In experiments on TiO2 (phase not stated), the band gap is 3.0 eV (bulk). DD-RSH-CAM predicts that TiO2 (titanium dioxide) [C2/m] has a calculated band gap of 5.1 eV. HSE06 hybrid DFT predicts that Cd1 Rb2 Se4 Sn1 [I-42m] has a calculated band gap of 2.7 eV. BEEF-vdW gives Al3 Cu1 Fe2 [P4/mmm] a calculated band gap of 0.0 eV. DD-RSH-CAM gives I6 K2 Na1 Y1 [R3] a calculated band gap of 5.9 eV. DD-r²SCANH predicts that In1 S3 Sb1 [P21/m] has a calculated band gap of 1.4 eV. Experimentally, TiS3 (P21/m) has a band gap of 0.9 eV (77 K, photocurrent spectroscopy). HSE06 with spin-orbit coupling gives TiS3 (titanium trisulfide) [P21/m] (on the r2SCAN+rVV10 structure) a calculated band gap of 1.1 eV. HSE06 hybrid DFT gives BaLaF5 [P21/m] a calculated band gap of 9.2 eV. r2SCAN meta-GGA gives BiHfSnO6 [P42nm] a calculated band gap of 0.0 eV. r2SCAN meta-GGA gives Al2 Pd2 Zn1 [P-3m1] a calculated band gap of 0.0 eV. r2SCAN meta-GGA gives Cs1 F4 O2 Os1 Rb1 [Cm] (-1.5% biaxial strain in the (001) plane) a calculated band gap of 1.6 eV. HSE06 hybrid DFT predicts that NaZnAsO4 [P63] has a calculated band gap of 5.0 eV. HSE06 hybrid DFT predicts that Ba2 Hf1 O6 Pt1 [Fm-3m] has a calculated band gap of 3.5 eV.